Computed values

Ca2Ir3CuSi4 in P-4m2 by r2SCAN => density of states at the Fermi energy including spin-orbit interaction 0.51 per eV per atom, E_coh (SOC) 5.36 eV per atom
rutile TiO2 in No. 136, diffusion of the Sr(Ti)-V(Ti) complex, q=-6 by r2SCAN (remark: The guest and the vacancy have formal charges of one sign, so they may repel, and be kept together only by the definition) => three-dimensional migration energy 2.03 eV
tetragonal Pb2ZrTiO6 (110) [perovskite (100)] with a TiSi2 (001) [Fddd] overlayer by r2SCAN+rVV10 => minimum interfacial distance 1.74 Å, interface dipole potential 0.27 eV
LuOsB2 in No. 62 by r2SCAN => real permittivity ε′ at 633 nm 12, imaginary permittivity ε″ at 633 nm 21
La3Ga5HfO14 in No. 150 by r2SCAN => Fröhlich α (electrons) 2.97, conduction-band polaron binding energy 131 meV, electron polaron mass 0.82 m_0, average ħω_LO 42 meV
LaNiNpO6 in No. 163 by HSE06 => calculated smallest direct gap 2.53 eV, calculated band gap with SOC 2.33 eV
Cs2P2S6 in No. 71, temp. 300 K by r2SCAN+rVV10 => cubic anharmonicity of the forces at classical thermal amplitudes as a percentage of the harmonic term 19, four-phonon percentage of the total scattering rate of heat-carrying phonons 17, coherence contribution to lattice thermal conductivity in percent 11
F-43m BeS(110) on F-43m AlP(110) by r2SCAN+rVV10 with HSE06 band edges => valence-band edge of the film above that of the substrate -1.10 eV, conduction-band edge of the film above that of the substrate 0.71 eV
NaBa2PuO6 in No. 225 by r2SCAN+U => magnetic moment 0.00 μ_B/atom
SnSi4C3Ge2 in No. 156, As incorporated on the C sublattice (As(C)) (next to 1 Si), 1 of 9 replaced by r2SCAN => ΔE_sub 1.31 eV
BaMgSi in No. 62 by r2SCAN => first moment of the normalized phonon density of states 160 cm^-1, Debye characteristic temperature from the first moment of the phonon spectrum 306 K, width of the largest phonon bandgap 31 cm^-1, zero-point energy 29.7 meV per atom, mass-specific isochoric heat capacity at 298 K 0.372 J/g·K
Cs2Na2PuS4 in No. 12 by r2SCAN+rVV10 => E_form -1.53 eV per atom
La3Si2O7Cl3 in P21 by r2SCAN+U, at the ground state's structure => Ce(III) 5d level depth below E_C (est.) 0.86 eV
Na3MnPu2Te6 in C2/m by r2SCAN+rVV10 => E_form -1.12 eV per atom
Ca2Co2CP2 in No. 12 by HSE06 => largest sphere-integrated Co moment magnitude 1.20 μB
ordered In0.2Al0.8As in No. 4 by r2SCAN+rVV10 => theoretical density 4.19 g/cm^3, energy relative to competing phases 3 meV per atom, cohesive energy (E_coh) 3.85 eV per atom
low quartz (SiO2), Al incorporated on the Si sublattice paired with a Na interstitial (Al(Si)–Na(i)) by HSE06 (remark: the host may rearrange around Al_Si–Na_i(-2); some electrons of Al_Si–Na_i(-2) may be the host's own; shallow levels aren't counted) => lowest stable charge state -2 e
rock-salt CaSe in Fm-3m, (100) surface by r2SCAN+rVV10 => surface semilocal EA 2.60 eV, surface ionization potential (semilocal DFT) 4.95 eV [measured: CaSe (Fm-3m): surface electron affinity 2.32 eV (temperature dependence of conductivity and thermionic emission)]
Nb2Mo3Si10 in Fmmm by optB88-vdW => mean density of states in a window of roughly ±0.4 eV centred on E_F 0.246 states/eV per atom
Y6P2Se3S in C2/m by r2SCAN => average Bader charge of Y 1.76 e, average Bader charge of P -2.13 e, average Bader charge of Se -1.53 e, average Bader charge of S -1.71 e
Nb3Mo5CN7 in No. 6, neutral C on the N site (C(N)) (site 3 of 7), 32 atoms/cell by r2SCAN => average outward displacement of the defect's nearest neighbors -0.005 Å, largest atomic shift in the host crystal 0.026 Å
ordered Mg0.25Zn0.75S0.5Te0.5 in No. 5, uniaxial [100] strain of +0.8% by GW (G0W0@r2SCAN) => calculated band gap 2.98 eV
Pbam PbZrO3(001), distorted by relaxation, on P4/mmm TiAl(110) by r2SCAN+rVV10 (remark: carriers leaked into the film; this method missed its lab check) => electronic contribution to the film's out-of-plane dielectric constant 5.76
amorphous Sb43Si20Te37 by r2SCAN+rVV10 (remark: a learned potential made the glass; this method failed its lab check; its conductivities tend to be low) => vibrational thermal conductivity at 600 K in the Allen–Feldman model 0.132 W/(m·K)